r²SCAN+rVV10 shifted to the HSE06 gap gives triclinic C₁₂H₁₁NO₃ (space group P1̄, no. 2) an index of refraction at 589 nm along a principal axis tilted 21° from a of 1.63, a n (λ = 589 nm, E at 43° to c) of 1.86 and a n (λ = 589 nm, E at 49° to c) of 1.91.
r²SCAN gives Fe replacing Ti in tetragonal Ba₂ZrTiO₆ (space group P4mm, no. 99) (on 1 of 4 sublattice sites) a lattice parameter a of 5.734 Å, a lattice parameter c of 4.220 Å, a mean distance between the dopant and its 5 nearest neighbours of 1.905 Å and a volume change per atom of -0.574 %.
r²SCAN+rVV10 predicts that TaNi₃(100) on top of hexagonal BN(0001), coincidence cell 2 (remark: this method failed a lab check: work of separation) has a separation work of 0.673 J/m².
r²SCAN predicts that orthorhombic Sc₃Ni₄Ge₄ (space group Immm, no. 71) has an interband contribution to ε_2 at 3 eV of 14 and an interband contribution to ε_2 at 5 eV of 9.3.
r²SCAN+U predicts that Rb2SrNpO4 (space group P2/m) has a μ_0M of 0.23 T.
r²SCAN gives a-Zr₄₈Co₃₀Ti₁₃Cu₉ (remark: a learned potential made the glass) a density of 7.038 g/cm3, an average coordination number of 12.237, a bond length (mean) of 2.910 Å and an energy of formation of -0.076 eV/atom.
r²SCAN+U gives monoclinic Ni₃Pa₂O₈ (space group C2/m, no. 12) an energy separation to the next valence band of the same spin of 0.10 eV.
r²SCAN+U predicts that honeycomb layered Na₃Co₂SbO₆ has a square root of the per-axis mean-square displacement (MSD) of Na at 298 K of 0.095 Å, a square root of the per-axis mean-square displacement (MSD) of Co at 298 K of 0.070 Å, a square root of the per-axis mean-square displacement (MSD) of Sb at 298 K of 0.057 Å and a square root of the per-axis mean-square displacement (MSD) of O at 298 K of 0.075 Å.
HSE gives tetragonal PtNi₂Cu₂Al₅ (space group P4mm, no. 99) an enthalpy of formation of -0.6 eV/atom.
r²SCAN predicts that rhombohedral SrFeBi₂O₆ (space group R3, no. 146) (+3% axial strain in the [0001] direction) has a net magnetic moment μ of 0.4 Bohr magnetons per atom.
r²SCAN with HSE06 band edges predicts that a Ba-on-Y antisite in tetragonal Ba₂YTaO₆ has a no. of unpaired electrons for defect charge +1 of 0.00, a no. of unpaired electrons for defect charge 0 of 1 and a no. of unpaired electrons for defect charge -1 of 0.00.
r²SCAN gives Si replacing Al (12-fold site) in rhombohedral Al₃C (space group R3̄m, no. 166) (on 1 of 21 sublattice sites) a N(E) within ~0.4 eV of E_F of 0.208 states/eV per atom.
HSE gives substitutional B next to H in an interstitial position in Ge-I (remark: shallow levels aren't counted) a charge state with the lowest formation energy at every E_F in the gap of 0 e.
r²SCAN+rVV10 gives triclinic C₁₅H₉BrClF₄IO₃ (space group P1̄, no. 2) a ⟨V_Bader⟩(C) of 9.6 Å³, a ⟨V_Bader⟩(H) of 6.0 Å³, a ⟨V_Bader⟩(O) of 16.0 Å³, a ⟨V_Bader⟩(I) of 30.7 Å³, a ⟨V_Bader⟩(Br) of 37.1 Å³ and a ⟨V_Bader⟩(Cl) of 32.6 Å³.
GLLB-SC gives a two-dimensional crystal of WMoO₆ (in-plane strain: +0.8%, biaxial) an effective mass of electrons of 0.71 m_e.
r²SCAN with HSE06's shift gives non-crystalline Ge₄₇S₂₈Se₂₅ (remark: a learned potential made the glass; this method failed a lab check: Tauc gap, between like materials) a theoretical Tauc gap of 1.16 eV.
r²SCAN predicts that Mg4RhGa (space group I4/mcm) has a L* value of 86, a CIELAB a* of -2, a CIE b* of 11 and a chroma in the CIE L*a*b* colour space of 11.
r²SCAN gives trigonal PdPtSb₂ (space group P3̄m1, no. 164) a ⟨V_Bader⟩(Pd) of 18.4 Å³, a ⟨V_Bader⟩(Pt) of 21.3 Å³ and a ⟨V_Bader⟩(Sb) of 21.7 Å³.
r²SCAN gives orthorhombic Zr₄PdAu (space group Cmmm, no. 65) a small-sphere absorption in water over the 400–700 nm range of 13 μm²/μm³ and a small-sphere absorption in water over the 700–1350 nm range of 3.9 μm²/μm³.
r²SCAN predicts that tetragonal Cu₃In (space group I4/mmm, no. 139) has a small-sphere absorption in water over the 400–700 nm range of 23 μm²/μm³ and a small-sphere absorption in water over the 700–1350 nm range of 1.2 μm²/μm³.
r²SCAN+rVV10 gives Mn2Se3S (space group Pm) a root-mean-square displacement of sulfur atoms along a at 298 K of 0.093 Å, a b-axis RMS displacement of S at 298 K of 0.090 Å and a u_rms of S along c at 298 K of 0.110 Å.
r²SCAN gives scheelite DyVO₄ (T = 300 K) an ω at 50% κ_ph accumulation of 64 cm⁻¹ and an ω at 90% κ_ph accumulation of 232 cm⁻¹.
r²SCAN gives Ca2ScHfO6 (space group P21/c) a magnitude of the O spin magnetic moment with spin-orbit coupling of 0.17 Bohr magnetons and a net spin moment with SOC of 0.99 μB per formula unit.
GGA-PBEsol predicts that bcc Au has a volume of 17 A^3/atom. Experiment gives Au (Fm-3m) a volume of 16.88 Å³/atom (293 K, diffraction).